Calculated properties

Task: estimate the r2SCAN meta-GGA result for NpPtKS<sub>3</sub> (space group Cmcm, #63).
Answer: energy above hull 120 meV/atom, cohesive energy 4.68 eV/atom, states at Fermi level 0.31 per eV per atom, unenhanced Sommerfeld coefficient 4.32 mJ/(mol K²), density 6.59 g/cm³ and formation energy with spin-orbit coupling -1.369 eV/atom

Q: What does r2SCAN meta-GGA give for IrRhCo<sub>2</sub> (space group I-4m2, #119)?
A: The energy above hull is 81 meV/atom, the cohesive energy is 5.44 eV/atom, the states at Fermi level is 1.14 per eV per atom, the unenhanced Sommerfeld coefficient is 10.72 mJ/(mol K²), the density is 13.62 g/cm³ and the formation energy with spin-orbit coupling is 0.055 eV/atom.

Task: estimate the r2SCAN meta-GGA result for Ga<sub>5</sub>CoY (space group P4/mmm, #123).
Answer: energy above hull 0.0 meV/atom, cohesive energy 3.74 eV/atom, states at Fermi level 0.26 per eV per atom, unenhanced Sommerfeld coefficient 4.34 mJ/(mol K²) and density 6.96 g/cm³
In experiments on Ga5CoY (P4/mmm), the Sommerfeld coefficient is 6.643 mJ/(mol K²) (from the heat capacity, on a single crystal).

Task: estimate the r2SCAN+U result for Mn2InO5 (space group Cmcm).
Answer: energy above hull 100 meV/atom, states at Fermi level 0.10 per eV per atom, unenhanced Sommerfeld coefficient 1.92 mJ/(mol K²) and density 5.28 g/cm³